Ir₂YP [I4₁/amd] by DFT-r2SCAN => modulus of rigidity (G) 78.6 GPa, Young's modulus 208 GPa, Poisson's coefficient ν 0.33, calculated density 12.1 g/cm3, modulus of hydrostatic compression 198 GPa, A^U 0.52
PAt₃ [R3̄], +0.75% (0001) biaxial strain by r2SCAN+D3(BJ) => average electron effective mass 0.51 m_0
Zn₃Li₅NaS₆ [P31m] by TASK => calculated difference between the minimum direct gap and the fundamental gap with the TASK functional 0.00 eV
SnPd₅Mg₂ [Pbam], (201)-oriented surface by the study of adsorption in HSE06+D4 (starting from r2SCAN's structures) => E_ads(C) from HSE06+D4 3.29 eV, energy of adsorption of CH₃ from the D4-corrected HSE06 hybrid functional 0.50 eV, ΔΔE_ads(C − CH₃) with the D4-corrected HSE06 hybrid functional 2.78 eV
orthorhombic MnCaO₃, (100)-oriented surface, 2 O termination above Ca, from the bulk band edges by DFT-HSE06 => E_vac − E_CBM 5.08 eV
Sn₃TiO₈ [C222] by DFT-r2SCAN => mean κ_lat (T = 300 K) 15.57 W/m-K, mean κ_lat of the monoisotopic crystal at room temperature 15.82 W/m-K
AlMg₂SbO₆ [R3], p-type carriers by HSE06 with spin–orbit coupling => thermoelectric power (TEP) at 600 K with doping of 1e+18 per cubic centimetre 832 uV/K, thermoelectric power (TEP) at 600 K with doping of 1e+19 per cubic centimetre 634 uV/K, thermoelectric power (TEP) at 600 K with doping of 1e+20 per cubic centimetre 436 uV/K, thermoelectric power (TEP) at 600 K with doping of 1e+21 per cubic centimetre 245 uV/K
AlGa₃PSb₃ [Amm2], in the Ga₃AlPAs₃ lattice by PET-OMat-S (machine-learned potential) => lowest zone-center optical phonon frequency (negative if imaginary) -42.18 cm-1
NbCrBa₂S₄O₂ [I4/mmm] by DFT-r2SCAN (remark: not the ground state) => magnetization M 0.30 μ_B/atom
In₄CuAg₂ [C2/m], (001)-oriented surface, film thickness 16.2 Å by DFT-HSE06 (remark: doubtful: it includes the strain energy of another functional's geometry) => surface energy γ 0.65 J/m2
BiGaMg₂ [P4/mmm] by DFT-r2SCAN => volume per atom 22.9 Å³ per atom
Ca2RuAuN [P4/mmm] by DFT-r2SCAN => mean Ca Bader volume 13.0 Å^3, mean Ru Bader volume 23.1 Å^3, mean Au Bader volume 32.8 Å^3, mean N Bader volume 12.7 Å^3
Na6Cl5F [C2/m] by DFT-r2SCAN => hull distance 43 meV/atom, atomization energy per atom 3.35 eV/atom, calculated density 2.27 g/cm3
BaSi₂ [P4₃32] by PBEsol+D3(BJ)-ATM+SOC => volume per atom 23.8 Å³ per atom; vs expt.: BaSi2 (P-3m1): volume 25.20 Å³/atom (diffraction)
La2ReO5 [I4/m], at 600 K by DFT-r2SCAN => lattice thermal conductivity along the a axis within a single 100 nm grain 2.3 W/m-K, lattice thermal conductivity κ_L of an individual 100 nm crystallite along the b axis 2.3 W/m-K, c-axis lattice thermal conductivity of a single 100 nm grain 2.5 W/m-K
CeRb₂F₆ [Immm] by DFT-r2SCAN => hull distance 12 meV/atom, atomization energy per atom 4.82 eV/atom, calculated density 4.20 g/cm3
bixbyite In₂O₃, Ga–W defect pair (GaIn–WIn) by PBE0 => binding energy E_b (isolated defects minus complex) for (Ga_{In}-W_{In})••• from Ga_{In}× + W_{In}••• 0.22 eV
YKF₄ [P4/mmm] by TPSS => calculated smallest direct gap 7.642 eV
YInB₂O₆ [R3̄] by DFT-r2SCAN => averaged Y self-IFC 212 N/m, averaged In self-IFC 265 N/m, averaged B self-IFC 617 N/m, averaged O self-IFC 323 N/m
HfMnTe₄ [P2/m] by r2SCAN+rVV10 => mean Bader charge on manganese atoms 0.89 e, mean Bader charge on hafnium atoms 1.80 e, mean Bader charge on tellurium atoms -0.67 e
V6MnGe [Pm-3] by DFT-r2SCAN => saturation magnetization 0.005 T, P(E_F) 2 %
spinel Cu2GeO4 [I41/amd] by DFT-HSE06 => calculated bandgap 4.00 eV
Y₃GeO₇ [C222₁] by DFT-HSE06 => maximum absolute local magnetic moment on O (atomic-sphere integration) 0.44 Bohr magnetons
Cs3Pb2Cl9 [P-3m1] by r2SCAN+rVV10 => V_zz(Pb) -1.15 ×10²¹ V/m², EFG asymmetry (Pb) 0.00
La4CoInTe [Cmcm] by DFT-r2SCAN => number of electrons in occupied 5d states per La atom 2.2, E_F-referenced center of mass of the occupied La 5d partial DOS -1.92 eV, number of electrons in occupied 4f states per La atom 0.2, E_F-referenced center of mass of the occupied La 4f partial DOS -1.42 eV, number of electrons in occupied 3d states per Co atom 7.9, E_F-referenced center of mass of the occupied Co 3d partial DOS -2.20 eV
PtPdBa₆ [P3̄1c] by DFT-r2SCAN => slope of ln(magnetic moment) vs. ln(volume) -0.50, modulus of hydrostatic compression 13.9 GPa
Sr2BaCd [P4mm] by DFT-r2SCAN (remark: without LO-TO splitting) => ω_max(Γ) 98 cm-1
Pd₄Ni₂P₃ [Amm2] by DFT-r2SCAN => Im ε_inter at ħω = 0.5 eV 52, Im ε_inter at ħω = 0.75 eV 28, Im ε_inter at ħω = 1 eV 23, Im ε_inter at ħω = 1.25 eV 24, Im ε_inter at ħω = 1.5 eV 21, Im ε_inter at ħω = 2 eV 18
BiInCs₂I₆ [R3̄] by PBEsol+D3 (remark: doubtful: it includes the strain energy of another functional's geometry) => formation energy -1.23 eV/atom
ZrSc₂SrO₆ [P4/mmm] by SevenNet-0 (machine-learned potential) => lowest zone-center optical phonon frequency (negative if imaginary) -298.0 cm-1
CdPtW [P4/nmm], -1.5% (001) biaxial strain by DFT-HSE06 => volume per atom 16.5 Å³ per atom
MnCm₆Si₂S₁₄ [P3] by DFT-r2SCAN => average electron effective mass 1.70 m_0